| compound | unit cell volume, experimental |
|---|---|
| ZrP (NaCl type, Fm-3m, 8 atoms per cell) | 146.4 Å³, or 18.30 Å³ per atom |
| MgB2 (P6/mmm, Z = 1) | 28.92 Å³, or 9.64 Å³ per atom |
| HfPbO3 (Pbam, Z = 8, diffraction) | 558.9 Å³, or 13.97 Å³ per atom |
| SO3 (P21/c, Z = 4, diffraction) | 220.5 Å³, or 13.78 Å³ per atom |
| C4H5O2 (P-1, Z = 2, 100 K, diffraction) | 193.9 Å³, or 8.81 Å³ per atom |
| DyAs (Fm-3m, 8 atoms per cell, diffraction) | 193.1 Å³, or 24.14 Å³ per atom |
| Eu2MnSi2O7 (P-421m, 24 atoms per cell, 293 K, diffraction) | 342 Å³, or 14.25 Å³ per atom |
| AmCl3 (hexagonal, P63/m, 8 atoms per cell) | 198.9 Å³, or 24.86 Å³ per atom |
| N2O5 (P63/mmc, Z = 2, diffraction) | 166.5 Å³, or 11.89 Å³ per atom |
| BaCN2 (rhombohedral, R-3c, hexagonal axes, Z = 18, powder, hexagonal setting, diffraction) | 1418 Å³, or 19.70 Å³ per atom |
| HoIr2Si2 (ThCr2Si2-type tetragonal, I4/mmm, Z = 2, single crystal, 173 K, single-crystal X-ray diffraction) | 161.9 Å³, or 16.19 Å³ per atom |
| BaFe2Se2O (Pmmn, 12 atoms per cell, 2 K, neutron powder diffraction) | 272 Å³, or 22.67 Å³ per atom |
| KH2N (P21/m, Z = 2, diffraction) | 110.8 Å³, or 13.86 Å³ per atom |
| C12H7FO3 (P-1, 46 atoms per cell, 120 K, diffraction) | 452.4 Å³, or 9.84 Å³ per atom |
| H7C4N5O (P-1, Z = 2, 100 K, diffraction) | 296.9 Å³, or 8.73 Å³ per atom |
| Mo6PbCl14 (Pn-3, 84 atoms per cell, diffraction) | 2157 Å³, or 25.68 Å³ per atom |
| Na2ZnGe (Cmcm, 16 atoms per cell, single crystal, 167 K, single-crystal X-ray diffraction) | 375.1 Å³, or 23.45 Å³ per atom |
| UCo (Ba UCo type, I213, 16 atoms per cell) | 257.3 Å³, or 16.08 Å³ per atom |
| Fe3P4H12N2O16 (P21/c, 74 atoms per cell, 173 K, diffraction) | 714.7 Å³, or 9.66 Å³ per atom |
| PdZr2 (C11b, I4/mmm, 6 atoms per cell) | 118.4 Å³, or 19.74 Å³ per atom |
| C11H8N2 (Fdd2, Z = 8, 153 K, diffraction) | 1733 Å³, or 10.32 Å³ per atom |
| Ca2As3Pb3ClO12 (P63/m, Z = 2, diffraction) | 639.8 Å³, or 15.23 Å³ per atom |
| C10H3F5N (P-1, 38 atoms per cell, 293 K, diffraction) | 431.7 Å³, or 11.36 Å³ per atom |
| K3Zn2F7 (Sr3Ti2O7 type, I4/mmm, Z = 2) | 349 Å³, or 14.54 Å³ per atom |
| LiIn2Ru (Fm-3m, 16 atoms per cell, diffraction) | 267 Å³, or 16.69 Å³ per atom |
| C4H2N (Pmn21, Z = 4, 295 K, diffraction) | 340.8 Å³, or 12.17 Å³ per atom |
| N2 (cubic, Pa-3, Z = 4, cryogenic solid) | 181.3 Å³, or 22.67 Å³ per atom |
| Nb3Sn (Pm-3n, Z = 2) | 148 Å³, or 18.50 Å³ per atom |
| PuB6 (cubic, Pm-3m, 7 atoms per cell) | 69.6 Å³, or 9.94 Å³ per atom |
| AlBi2Te2BrCl4 (C2/c, 80 atoms per cell, 100 K, diffraction) | 2349 Å³, or 29.36 Å³ per atom |
| Fe3B7IO13 (F-43c, Z = 8, diffraction) | 1829 Å³, or 9.52 Å³ per atom |
| RhN2 (Pnnm, 6 atoms per cell) | 54.82 Å³, or 9.14 Å³ per atom |